Computed values

- aragonite (calcium carbonate): B3LYP calculated VBM–CBM gap 6.50 eV
- Sr4Zn (I4/m), (001) surface, 8.0 Å film: PBEsol calculated VBM–CBM gap 0.00 eV
- Dy0.75In0.25TaO4 (P2/c, monoclinic), random solid solution: HSE06 (remark: 4f levels left out) calculated VBM–CBM gap 5.52 eV
- CsRb3K2I6 (C2/m): HSE06 calculated VBM–CBM gap 4.92 eV
- Rb2CuNiO4 (Fdd2): HSE06 calculated VBM–CBM gap 2.78 eV
- CaSc2Se4 (Cmcm): HSE06 calculated VBM–CBM gap 1.32 eV
- tetragonal Cu2ZnSiSe2S2 (P-4c2, tetragonal): r2SCANh calculated VBM–CBM gap 1.87 eV
- orthorhombic Mg5Zn (Pmma, orthorhombic): r2SCAN calculated VBM–CBM gap 0.00 eV
- B1 sodium bromide: HSE06 calculated VBM–CBM gap 5.42 eV [observed: band gap = 7.1 eV]
- BaMnWO6 (P312), +2% uniaxial strain along [11-20], other dimensions held: PBEsol+DMFT calculated VBM–CBM gap 2.49 eV
- orthorhombic Gd2MnN3 (Immm, orthorhombic): HSE06 calculated VBM–CBM gap 1.13 eV
- orthorhombic ordered Ge2.5Si1.5C (Imm2, orthorhombic), (010) facet, slab thickness = 3.6 Å: HISS calculated VBM–CBM gap 0.00 eV
- Ti2Nb, (001) film, about 13 Å thick, with Ta for the outermost Ti: PBEsol calculated VBM–CBM gap 0.00 eV
- beta-sodium metavanadate (Pnma, orthorhombic): HSE06 calculated VBM–CBM gap 4.65 eV [observed: NaVO3 (C2/c): band gap = 3.1 eV (powder, 295 K, diffuse reflectance)]
- cubic Zr6PtBi (Pm-3, cubic): r2SCAN calculated VBM–CBM gap 0.00 eV
- orthorhombic Cs2ZnSn3Se8 (P2_12_12_1, orthorhombic): PBE (remark: it relaxed far from the starting structure) calculated VBM–CBM gap 1.27 eV [observed: band gap = 2.12 eV (orthorhombic)]
- rhombohedral BaSrYTaO6 (R3, rhombohedral): DD-RSH-CAM with spin-orbit coupling calculated VBM–CBM gap 6.53 eV
- Zn2PdF6 (P-31m): HSE06 calculated VBM–CBM gap 4.14 eV
- monoclinic strontium copper tungstate (Sr2CuWO6) (C2/m, monoclinic): r2SCAN calculated VBM–CBM gap 1.25 eV
- rhombohedral LaAlB2O6 (R-3, rhombohedral): HSE06 calculated VBM–CBM gap 7.09 eV
- trigonal CsLaMnCl6 (P312, trigonal): HSE06 calculated VBM–CBM gap 5.32 eV
- cubic CrFeGe2 (Fm-3m, cubic): LDA calculated VBM–CBM gap 0.00 eV
- MgIn6Ga8 (R-3): r2SCAN calculated VBM–CBM gap 0.00 eV
- hexagonal zinc telluride (ZnTe) (P6_422, hexagonal): QSGW calculated VBM–CBM gap 1.75 eV [observed: ZnTe (phase not stated): band gap = 2.26 eV (300 K, direct; zincblende and wurtzite not distinguished)]